Simulation summary

ilmenite ZnSnO3, N_O defect by HSE06 (remark: further charges may be stable) → (3+/2+) triple donor level above the valence band 0.93 eV, (3+/2+) triple donor level below the conduction band 2.42 eV, (2+/0) transition level above the valence band 0.98 eV, (2+/0) transition level below the conduction band 2.37 eV, (0/−) acceptor level above the valence band 2.18 eV, (0/−) acceptor level below the conduction band 1.18 eV
Sr2In2O5 (C2/m), at 300 K by r2SCAN → phonon frequency below which 50% of the heat is carried for a grain size of 100 nm 79 cm-1, phonon frequency below which 90% of the heat is carried for a grain size of 100 nm 204 cm-1
Pd5AuAg2 (P2/m) by r2SCAN → lowest q = 0 optical phonon frequency ν_opt (minus sign if imaginary) 55.87 cm-1
MgCr2Al10 (Cmcm) by r2SCAN → mean atomic volume 16 Å³ per atom
Sr2YbCu2O4Cl2 (I4/mmm) by r2SCAN → magnitude of the Yb spin magnetic moment with spin-orbit coupling 0.53 μ_B, net spin moment μS from a spin-orbit calculation 0.08 μB per formula unit
Zn0.55Si0.3Ga0.15O1.375 glass by r²SCAN+rVV10 (remark: a learned potential made the glass; this method failed its lab check; its conductivities tend to be low) → Allen–Feldman (AF) thermal conductivity at T = 300 K 0.679 W/mK, thermal diffusivity coefficient at 300 K 0.287 mm²/s
CoAg2Al2 (I4mm), (110) surface, 14.6 Å film by r²SCAN+rVV10 → net magnetization 0.2 μ_B/atom
YMg8Cu4 (I4/mmm), (001) face by r2SCAN → E_vac − EF 3.9 eV
ScSb3S6 (P2_1/m) by r²SCAN+rVV10 shifted to the HSE06 gap → static refractive index n(0) 3.15, high-frequency dielectric constant 9.89, optical constant n at 589 nm 3.66, zero-frequency electronic birefringence Δn(0) 0.237, refractive-index anisotropy at 589 nm 0.335, direct absorption onset at α = 1 μm⁻¹ 1.89 eV
HfNiCuAl (P-3m1) by r2SCAN → real part ε1 of the complex permittivity for 633 nm light 7.9, ε2 at 633 nm 16
Na3Ca4(PO4)3(TeO3) (P6_3) by r2SCAN → EFG tensor eigenvalue Vzz for Te -46.7 ×10²¹ V/m², EFG asymmetry parameter η at the Te site 0.00
KIn2Sn2Br7 (Imm2) by r²SCAN+rVV10 shifted to the HSE06 gap → na(589 nm) 3.12, refractive index for 589 nm light polarised parallel to the b-axis 2.77, c-axis refractive index at 589 nm 2.97
IrPdZnGa (P4mm) by r2SCAN → Ir 5d orbital occupancy per atom 8.3, band center ε_5d − EF of occupied Ir states -3.25 eV, Pd 4d orbital occupancy per atom 9.4, band center ε_4d − EF of occupied Pd states -3.80 eV, Zn 3d orbital occupancy per atom 10, band center ε_3d − EF of occupied Zn states -7.64 eV
CaYPt4Si4 (P4mm) by r2SCAN → Fermi-level density of states 0.41 per eV per atom
BaCu3 (R-3m), spin polarisation off by r2SCAN → mean atomic volume 23 Å³ per atom
WS3 (Pm-3m), -0.5% uniaxial strain along [111] by TM (remark: doubtful: the k-mesh, or the interpolation on it, may be too coarse) → mean atomic volume 25 Å³ per atom
Ba2IrO5 (Pnma), (101) surface, ending in 2 O over Ba, from the bulk band edges by HSE06 → surface electron affinity 3.4 eV
NdTbBr5 (P21/m) by r²SCAN+rVV10 → E_f -2.1 eV/atom
Pt2Te3S (C2/m) by r²SCAN+rVV10 → shear modulus G 17.4 GPa, elastic modulus 43.6 GPa, Poisson's ratio (μ) 0.25, mass per unit volume 8.55 g/cm³, K 14.8 GPa, A^U 7.2
Mg2AuGe (Pmmn) by r2SCAN → average partial charge on magnesium by Bader partitioning 1.61 e, average partial charge on gold by Bader partitioning -1.86 e, average partial charge on germanium by Bader partitioning -1.35 e
Na2CuF4 (P21/c) by r²SCAN and HSE06 → max. polar LO freq. 546 cm-1
Y3ZrN4 (Cmmm) by r2SCAN → K0 193 GPa
SrWO4 (I4_1/amd) by a hybrid's calculation of manganese's light (HSE06 ΔSCF on r²SCAN+U's structure, scaled to measurement) → Eem(Mn²⁺) 2.31 eV
Li2InGaSe4 (I-4), neutral V_In defect, simulation box of 40 atoms by HLE17 → net magnetic moment of the simulation cell (spin only) 1 μ_B, largest local spin magnetic moment μ_spin 0.437 μ_B
NaSbSe2 (R-3m) by PBEsol (remark: without LO-TO splitting) → ω_max(Γ) 190 cm-1
BaLu2Te4 (Pnma), (100) face by PBEsol → surface energy 0.4 J m-2
fluorite-type NiSi2 by PBEsol → mean atomic volume 13 Å³ per atom; vs observed: volume = 13.17 Å³/atom (diffraction)
amorphous As39Ge24Se37 by r²SCAN+rVV10 (remark: a learned potential made the glass; this method failed its lab check; its conductivities tend to be low) → κAF at 100 K 0.149 W/mK, κAF at 150 K 0.160 W/mK, κAF at 200 K 0.164 W/mK, κAF at 250 K 0.166 W/mK, κAF at 400 K 0.169 W/mK, κAF at 500 K 0.170 W/mK
Er6Pd2Si (P-62m) by BEEF-vdW (remark: 4f moments left out) → net magnetization 0.0 μ_B/atom
In3Al3N2Sb4 (P3m1) by PBEsol → DOS near EF (about ±0.4 eV) 0.273 states/eV per atom
Sc12Ni6Bi (Im-3) by r2SCAN → free-carrier plasma energy without interband screening 1.73 eV, first (lowest) plasmon energy 13.58 eV, solar absorptance of an opaque sample 45 %, light transmittance τv of a 10 nm layer 23 %, absorptive part ε2 of the interband dielectric function averaged from 800 to 2500 nm 36
Ni12AlSi3 (P4/mmm) by r2SCAN → computed band gap Eg 0.0 eV